Formula  Symmetry  Case  Functional  Remark  Result  lab value
Ti2HfCN2  Imm2  -  PBEsol  -  volume 10 Å^3/atom  -
BaPt2AuGe  P4mm  -  r²SCAN  -  net magnetization 0.0 μB/atom  -
NiPtInSb  P3m1  -  r²SCAN  -  crystallographic density Dx 10.89 g/cc; energy relative to competing phases 21 meV per atom; cohesive energy per atom 4.24 eV atom⁻¹; density of states at the Fermi level 0.43 per eV per atom  -
Ba2AsCl  C2/c  -  r2SCAN+rVV10  -  largest Brillouin scattering figure of merit n⁷p²/ρv 1669 10⁻⁹ m² s/kg; mean refractive index change per unit pressure 43.02 10⁻³ per GPa; stress-optical constant C_max 20.72 per TPa; maximum M2 (longitudinal acoustic mode) 74.39 10⁻¹⁵ s³/kg  -
NiSi2 (nickel disilicide)  Fm-3m  pressure: 4 GPa  PBEsol  -  volume 13 Å^3/atom  NiSi2 (Fm-3m) at ambient pressure: volume 13.17 Å³/atom (diffraction)
AcHCl2  P63/mmc  -  rev-vdW-DF2  -  volume 25 Å^3/atom  -
RbNa7Mn2O6  C2/m  -  r²SCAN  -  largest local magnetic moment (spin contribution) 4.280 Bohr magnetons  -
Rb2RuCl4F2  C2/m  -  r2SCAN+rVV10  -  volume 24 Å^3/atom  -
Hg2Cd (1 1 0) surface  I4/mmm  -  r²SCAN  -  electron work function 4.0 eV  -
rock salt tantalum carbide  Fm-3m  (001)-plane biaxial strain: +1.6%, cell clamped out of plane  r²SCAN  -  electrical resistivity at 300 K 26 μΩ·cm  unstrained TaC (NaCl type, Fm-3m): resistivity 30 μΩ cm
Sc3InN4  R-3m  -  PBEsol  -  volume 12 Å^3/atom  -
WNbCSi  P3m1  -  PBE  -  volume 13 Å^3/atom  -
IrCo  R-3m  -  PBE  not the ground state  net magnetization 0.9 μB/atom  -
RhCdH  P4/mmm  -  r²SCAN  -  E_form -0.1 eV atom⁻¹  -
Ni31Ge5Si7 (0001) surface  P321  -  RPBE  -  ΔE_C (RPBE) 1.57 eV; ΔE_O (RPBE) 0.24 eV; RPBE adsorption energy difference E_ads(C) − E_ads(O) 1.33 eV  -
TiTaMoAl5  P4/mmm  -  PET-OMAD-S (machine-learned potential)  -  bulk modulus K 127 GPa  -
LiSrNi2N2  Amm2  -  r2SCAN+rVV10  -  crystallographic density Dx 4.46 g/cc; energy relative to competing phases 111 meV per atom; cohesive energy per atom 4.21 eV atom⁻¹; density of states at the Fermi level 0.35 per eV per atom  -
MnPd3S4  P-43n  -  a learned potential, which relaxed it where DFT didn't  -  MLIP equilibrium volume V0 17.28 Å^3/atom; formation energy E_f from a purely MLIP-based relaxation -0.581 eV atom⁻¹; energy above the convex hull after relaxation with a machine-learned potential alone 36 meV per atom  -
NaFeF4 (sodium tetrafluoroferrate)  P-1  -  PBE  -  crystallographic density Dx 3.08 g/cc; energy relative to competing phases 44 meV per atom; cohesive energy per atom 4.14 eV atom⁻¹  NaFeF4 (NaNbO2F2 type, P21/c): density 3.28 g/cm³ (single crystal, measured density)
BaSrMg7Pt  P4mm  -  r²SCAN  -  net magnetization 0.0 μB/atom  -
RbPO3  Cmc21  -  PBE  -  E_form -2.2 eV atom⁻¹  RbPO3 (P21/c): formation enthalpy -1237 kJ/mol (298.15 K, National Bureau of Standards evaluation of decomposition pressures)
UAsSe  P4/nmm  -  r²SCAN  the magnetic order is undecided  maximum local magnetic moment 2.42 Bohr magnetons; magnetization 0.45 T; Fermi-level spin polarization magnitude 77 %; energy of the lowest non-ferromagnetic order relative to the ferromagnetic state 1 meV per magnetic atom  ordered moment 1.5 μB (ZrSiS type, for U), saturation moment per atom 0.43 μB (4.2 K, spontaneous moment from easy-axis magnetisation)
wurtzite BeO  P63mc  at 12 GPa  PBEsol  without LO-TO splitting  highest-frequency Γ mode without LO–TO splitting 910 cm⁻¹  BeO (bromellite, P63mc) at ambient pressure: highest zone-centre phonon 1097 cm⁻¹ (Raman)
YCuTe2  P63mc  -  HSE06  -  calculated minimum direct band gap 1.94 eV  -
Mg3Sn  P63/mmc  -  phonons alone in PBEsol, at 300 K  -  300 K mean free path of conduction electrons 7.3 nm  -
Ti2InB  P63/mmc  on the lattice of Ti2InC  PBE  -  average DOS within approximately ±0.2 eV of the Fermi level 0.580 states/eV per atom  -
Ca2Ga2O5  Ima2  -  HSE06  -  calculated minimum direct band gap 4.02 eV  -
Al2SeS  R3m  -  LDA  -  volume 22 Å^3/atom  -
YSbBr6  R3  -  HSE06+D3  -  net magnetization 0.0 μB/atom  -
Y3Co8  Im-3m  -  r²SCAN  -  E_form -0.1 eV atom⁻¹  -
NaCl (sodium chloride)  -  pressure: 2 GPa  PBEsol  -  lattice constant a 5.476 Å; crystallographic density Dx 2.365 g/cc; ⟨dNN⟩ 2.738 Å; shortest bond length from Cl to its first coordination sphere 2.738 Å; longest Cl bond length in the first coordination shell 2.738 Å; ΔV/V0 -6.244 %  NaCl (Fm-3m) at ambient pressure: a = 5.63 Å (X-ray diffraction), density 2.16 g/cm³ (300 K)
serrabrancaite (MnPO4·H2O)  -  -  r2SCAN+U  -  crystallographic density Dx 3.13 g/cc; energy relative to competing phases -35 meV per atom  -